Calculated properties

formula & space group & case & functional & remark & result & expt. \\
\hline
mixed-valence perovskite AuCl3Cs & - & - & r2SCAN+rVV10 & - & maximum phonon frequency 340 cm-1; highest long-wavelength LO phonon frequency ωLO 340 cm-1; mean vibrational frequency 126 cm-1; TD derived from the average phonon frequency 241 K; width of the largest phonon bandgap 75 cm-1; zero-point energy 23.4 meV/atom & - \\
MgB2(10-11) on TaNi3(100), fit 2 & - & - & r2SCAN+rVV10 & - & work of separation 3.82 J/m^2; shortest film–substrate distance 2.03 angstrom; V_CPD -1.37 eV & - \\
AlLaPt & P-6m2, No. 187 & - & r2SCAN & - & shear modulus G 14 GPa; tensile modulus 40 GPa & - \\
BaMg3Pt & Pm-3m, No. 221 & - & r2SCAN & - & total spin moment M_spin with spin–orbit coupling (SOC) 0.51 μB per formula unit & - \\
Pd7Ti & Fm-3m, No. 225 & - & GFN1-xTB (tight binding) & - & lowest zone-center optical phonon frequency (negative if imaginary) 40.96 cm-1 & - \\
Bi2Pd3O8 & C2/m & - & r2SCAN & - & B/G ratio 5.31; longitudinal wave speed cL 4.59 km/s; transverse sound velocity 1.78 km/s; vm 2.02 km/s; Debye temperature 251 K; glass limit of κ_lat 0.79 W m⁻¹ K⁻¹ & - \\
NiPt6Ga2 & C2/m & - & r2SCAN & - & EFG tensor eigenvalue Vzz for Ni -2.94 ×10²¹ V/m²; EFG asymmetry (Ni) 0.13; magnitude of the Ni quadrupole coupling constant 11.5 MHz; Ni NQR frequency ν_NQR (highest line) 5.78 MHz; EFG tensor eigenvalue Vzz for Ga 3.22 ×10²¹ V/m²; EFG asymmetry (Ga) 0.75 & - \\
LiPd2V & P4/mmm, No. 123 & - & WC & - & D(E) averaged from about 0.2 eV below to about 0.2 eV above EF 0.832 states/eV per atom; mean magnitude of the group velocity on the Fermi surface 3.585 10⁵ m/s & - \\
GaMnMoO6 & P42nm, No. 102 & - & r2SCAN+U & - & magnitude of the Ga quadrupole coupling constant 6.14 MHz; Ga NQR frequency ν_NQR (highest line) 3.48 MHz; EFG tensor eigenvalue Vzz for Mo 10.1 ×10²¹ V/m²; EFG asymmetry (Mo) 0.87; magnitude of the Mo quadrupole coupling constant 5.36 MHz; Mo NQR frequency ν_NQR (highest line) 1.45 MHz & - \\
Ba6SbS4 & Cmcm & - & r2SCAN+rVV10 & - & shear modulus G 19.9 GPa; tensile modulus 50.4 GPa; Poisson's ratio 0.27; density 4.49 g/cm³; bulk modulus B 35.9 GPa; elastic anisotropy index Aᵁ 0.41 & - \\
Fe9La2Zr & R-3m, No. 166 & - & r2SCAN & - & slope of ln(magnetic moment) vs. ln(volume) 0.76; bulk modulus B 105 GPa & - \\
Al2LaPd2 & P4/nmm, No. 129 & - & r2SCAN & - & abs. cross section per particle volume (small sphere in water, 400–700 nm) 32 μm²/μm³; abs. cross section per particle volume (small sphere in water, 700–1350 nm) 4.9 μm²/μm³ & - \\
wolframite InNbO4 & - & - & r2SCAN & - & minimum Nb–O interatomic distance 1.88 angstrom; minimum In–O interatomic distance 2.12 angstrom & - \\
Fm-3m Ac(111) on Pna21 BeSiN2(010) & - & - & r2SCAN+rVV10 with HSE06 band edges & this method failed a lab check: a barrier's change between two metals on one substrate & ΦBn 3.28 eV; ΦBp 3.22 eV & - \\
CoMnW & Imma, No. 74 & - & r2SCAN & - & real permittivity ε′ at 633 nm 2.3; imaginary dielectric function ε2(633 nm) 30 & - \\
MnC10O2N8H8 & P-1, No. 2 & - & r2SCAN+rVV10 shifted to the HSE06 gap & - & calculated blueshift of the absorption onset from the bandgap 0.01 eV; direct optical absorption onset E_onset at 10 μm⁻¹ 2.62 eV; direct-transition absorption coefficient α(589 nm) 0.00 per μm; ideal solar cell efficiency for a 0.5 μm thick absorber with direct absorption only 7.5 % & - \\
GaMg2NiO6 & R3, No. 146 & fixed Mg2PtGaO6 cell & PBEsol+DMFT & - & long-time d-shell moment in the paramagnet (maximum over sites) 0.080 μB; max. instantaneous d moment 1.216 μB; quasiparticle mass enhancement 1.048 & - \\
LiNbO3-type LiO3Ta & - & - & PBEsol & - & E_f -2.76 eV atom⁻¹ & formation enthalpy -1416 kJ/mol (rhombohedral, powder, 298 K, oxide melt solution calorimetry with thermochemical cycle) \\
Bi17W3O34 & P1 & - & r2SCAN+U & - & electron effective mass at 11° from the normal to the bc plane 2.6 m₀; effective mass of electrons at an angle of 12° to [011] 4.7 m₀; effective mass of electrons at an angle of 12° to [01−1] 17 m₀ & - \\
Ba2BiO6Ta & C2/m, No. 12 & - & HSE06@PBE & - & calculated min. direct gap 3.617 eV & Ba2BiO6Ta (R-3): band gap 3.2 eV (film, 40 nm, optical absorption) \\
Ag2F8V & C2/m, No. 12 & - & r2SCAN+rVV10 & - & slope of ln(magnetic moment) vs. ln(volume) 0.08; bulk modulus B 44.5 GPa & - \\
CoNi5 & C2/m, No. 12 & - & PET-OMat-S (machine-learned potential) & - & GH 98.05 GPa; Young's modulus (Voigt–Reuss–Hill average) 252.3 GPa; Poisson's ratio (Voigt–Reuss–Hill average) 0.286; polycrystalline longitudinal sound velocity 6.015 km/s; transverse sound velocity vt of the polycrystalline aggregate 3.291 km/s; Debye temperature from elastic wave velocities 494.7 K & - \\
cubic KCdF3 & Pm-3m & - & DD-r2SCANH & - & strong-absorption onset (α = 10 μm⁻¹) 10.17 eV; spectral reflectance at 589 nm 2.322 %; index of refraction at 589 nm 1.359; extinction coefficient at 589 nm 0.000; index of refraction at 193 nm 1.409; extinction coefficient at 193 nm 0.000 & KCdF3 (Pnma): refractive index 1.46 (at 589 nm) \\
O11Ta2W2 & R-3m, No. 166 & p-type carriers & HSE06 with spin–orbit coupling & - & (PF/τ)_max (300 K) 30 ×10¹⁰ W/(m K² s); (PF/τ)_max (600 K) 35 ×10¹⁰ W/(m K² s); (PF/τ)_max (900 K) 36 ×10¹⁰ W/(m K² s) & - \\